DFT results

Q: What does r2SCAN give for La2AlGe3 (space group Imm2)?
A: The EFG V_zz (Al) is -0.86 ×10²¹ V/m², the Al quadrupolar asymmetry parameter η_Q is 0.73, the magnitude of C_Q(Al) is 3.05 MHz and the highest pure quadrupole resonance frequency of aluminum is 0.842 MHz.

Task: estimate the r2SCAN shifted to the HSE06 gap result for K2BaNpF8 (space group I-4m2).
Answer: static refractive index n(0) 1.48, clamped-ion dielectric permittivity ε(∞) 2.19, RI at 589 nm 1.49, Δn(λ → ∞) 0.005, birefringence value (Δn) at λ = 589 nm 0.005 and ν_d 85

Task: estimate the PET-MAD-S 1.6 (machine-learned potential) result for monoclinic Sn2Cs2BrCl5 (space group No. 8).
Answer: softest optical mode frequency at q = 0 (negative if unstable) -62.90 cm⁻¹

Q: What does r2SCAN+rVV10 give for monoclinic YNd2Tl3Te6 (space group No. 12)?
A: The electron effective mass along the a axis is 0.41 m_0, the electron effective mass along b is 0.45 m_0 and the effective electron mass along c* is 3.9 m_0.

Task: estimate the r2SCAN+U result for tetragonal ScFeTeO6 (space group No. 102).
Answer: energy above the convex hull 18 meV/atom, ρ_calc 5.29 g/cm3 and formation energy with SOC -2.125 eV atom⁻¹

Task: estimate the r2SCAN result for tetragonal ZnCuCaSi2 (space group No. 119).
Answer: formation energy per atom -0.4 eV atom⁻¹

Q: What does SCAN give for orthorhombic Ga3B2As4Sb (space group No. 44) (remark: doubtful: it includes the strain energy of another functional's geometry)?
A: The formation energy per atom is 0.0 eV atom⁻¹.

Task: estimate the PBEsol result for tetragonal Al2Ga2Ca (space group No. 129).
Answer: volume 20 Å3/atom
When Al2Ga2Ca (I4/mmm) is measured, the volume is 20.16 Å³/atom (diffraction).

Task: estimate the r2SCAN+rVV10 result for Ag(111) on top of B-terminated ScB2(0001).
Answer: interfacial work of separation 2.89 J m-2, metal–substrate work of adhesion W_a (not exceeding 2σ_metal) 2.48 J m-2, wetting angle 0 ° and interlayer distance at the interface 2.13 angstrom

Task: estimate the r2SCAN+U result for monoclinic V4CaO6 (space group No. 11).
Answer: largest atomic magnetic moment 1.77 μ_B, saturation magnetisation μ_0M_s 0.00 T and FM stabilisation energy against the most favourable competing order -138 meV per magnetic atom

Q: What does r2SCAN+rVV10 give for orthorhombic Pd3Cs2S4 (space group No. 69)?
A: The volume is 26 Å3/atom.
In experiments on Pd3Cs2S4 (C2/m), the volume is 25.94 Å³/atom (diffraction).

Q: What does r2SCAN+U give for Ni3(SeO3)3·H2O (space group P-1)?
A: The linear pressure coefficient of E_g is -19.0 meV/GPa, the calculated band-gap deformation potential dE_g/d ln V is 0.86 eV, the calculated direct-gap volume deformation potential a_V is 0.65 eV, the slope of ln(magnetic moment) vs. ln(volume) is 0.01 and the B is 45.1 GPa.